Calculated properties

CuAl2-type Zr2Ni by PBEsol+DMFT at 600 K with a fixed double counting -> magnetic-ion PDOS normalized to the total DOS at the poorer DMFT gap edge (0 when the gap is absent or determined by a wide band) 0.00 %, electronic heat capacity coefficient by DMFT 7.71 mJ/(mol K²); vs expt.: Sommerfeld coefficient 18 mJ/(mol K²) (at a low temperature, by calorimetry)
Ni8 Pd1 (space group I4/mmm) by r2SCAN+DMFT at 600 K with a fixed double counting -> magnetic-ion PDOS normalized to the total DOS at the poorer DMFT gap edge (0 when the gap is absent or determined by a wide band) 0.00 %, electronic heat capacity coefficient by DMFT 148.5 mJ/(mol K²)
Cd1 Co1 Tb4 (space group F-43m) by r2SCAN+DMFT at 600 K with a fixed double counting (remark: 4f levels left out) -> magnetic-ion PDOS normalized to the total DOS at the poorer DMFT gap edge (0 when the gap is absent or determined by a wide band) 0.00 %, electronic heat capacity coefficient by DMFT 9.6 mJ/(mol K²)
C3 Nb2 Ti2 (space group R-3m), double counting: fixed, bands: r2scan, kelvin: 600 by r2SCAN+DMFT at 600 K with a fixed double counting -> magnetic-ion PDOS normalized to the total DOS at the poorer DMFT gap edge (0 when the gap is absent or determined by a wide band) 0.00 %, electronic heat capacity coefficient by DMFT 3.71 mJ/(mol K²)
V6AsP (space group F4132), double counting: fixed, bands: pbesol, kelvin: 600 by PBEsol+DMFT at 600 K with a fixed double counting -> magnetic-ion PDOS normalized to the total DOS at the poorer DMFT gap edge (0 when the gap is absent or determined by a wide band) 0.00 %, electronic heat capacity coefficient by DMFT 10.4 mJ/(mol K²)
Ni1 Si1 V1 (space group Pnma), double counting: fixed, bands: pbesol, kelvin: 600 by PBEsol+DMFT at 600 K with a fixed double counting -> magnetic-ion PDOS normalized to the total DOS at the poorer DMFT gap edge (0 when the gap is absent or determined by a wide band) 0.00 %, electronic heat capacity coefficient by DMFT 8.7 mJ/(mol K²)
NiPdSi2 (space group Pmc21) by PBEsol+DMFT at 600 K with a fixed double counting -> magnetic-ion PDOS normalized to the total DOS at the poorer DMFT gap edge (0 when the gap is absent or determined by a wide band) 0.00 %, electronic heat capacity coefficient by DMFT 2.32 mJ/(mol K²)
Cu1 Ni1 Sr2 (space group P6_3/mmc) by PBEsol+DMFT at 600 K with a fixed double counting -> magnetic-ion PDOS normalized to the total DOS at the poorer DMFT gap edge (0 when the gap is absent or determined by a wide band) 0.00 %, electronic heat capacity coefficient by DMFT 8.8 mJ/(mol K²)
Ti3VMn2C (space group Fd-3m), double counting: fixed, bands: pbesol, kelvin: 600 by PBEsol+DMFT at 600 K with a fixed double counting -> magnetic-ion PDOS normalized to the total DOS at the poorer DMFT gap edge (0 when the gap is absent or determined by a wide band) 0.00 %, electronic heat capacity coefficient by DMFT 33.6 mJ/(mol K²)
C3 N2 Ti8 (space group R-3m), double counting: fixed, bands: r2scan, kelvin: 600 by r2SCAN+DMFT at 600 K with a fixed double counting -> magnetic-ion PDOS normalized to the total DOS at the poorer DMFT gap edge (0 when the gap is absent or determined by a wide band) 0.00 %, electronic heat capacity coefficient by DMFT 16 mJ/(mol K²)
Ac1 Ga3 Ni1 (space group I4mm) by r2SCAN+DMFT at 600 K with a fixed double counting -> magnetic-ion PDOS normalized to the total DOS at the poorer DMFT gap edge (0 when the gap is absent or determined by a wide band) 0.00 %, electronic heat capacity coefficient by DMFT 5.55 mJ/(mol K²)
Fe1 Ge1 H1 Y1 (space group P4/nmm), double counting: fixed, bands: pbesol, kelvin: 600 by PBEsol+DMFT at 600 K with a fixed double counting -> magnetic-ion PDOS normalized to the total DOS at the poorer DMFT gap edge (0 when the gap is absent or determined by a wide band) 0.00 %, electronic heat capacity coefficient by DMFT 26.8 mJ/(mol K²)
Cr8GaGe3C4 (space group P-6m2), double counting: fixed, bands: pbesol, kelvin: 600 by PBEsol+DMFT at 600 K with a fixed double counting -> magnetic-ion PDOS normalized to the total DOS at the poorer DMFT gap edge (0 when the gap is absent or determined by a wide band) 0.00 %, electronic heat capacity coefficient by DMFT 64 mJ/(mol K²)
TiAl3C3 (space group P63/mmc) by r2SCAN+DMFT at 600 K with a fixed double counting -> magnetic-ion PDOS normalized to the total DOS at the poorer DMFT gap edge (0 when the gap is absent or determined by a wide band) 0.00 %, electronic heat capacity coefficient by DMFT 3.78 mJ/(mol K²)
N5 V2 Zn3 (space group Cmc2_1), double counting: fixed, bands: pbesol, kelvin: 600 by PBEsol+DMFT at 600 K with a fixed double counting -> magnetic-ion PDOS normalized to the total DOS at the poorer DMFT gap edge (0 when the gap is absent or determined by a wide band) 0.00 %, electronic heat capacity coefficient by DMFT 14 mJ/(mol K²)
Hf2Mn3SiH3 (space group R3m), double counting: fixed, bands: r2scan, kelvin: 600 by r2SCAN+DMFT at 600 K with a fixed double counting -> magnetic-ion PDOS normalized to the total DOS at the poorer DMFT gap edge (0 when the gap is absent or determined by a wide band) 0.00 %, electronic heat capacity coefficient by DMFT 70.2 mJ/(mol K²)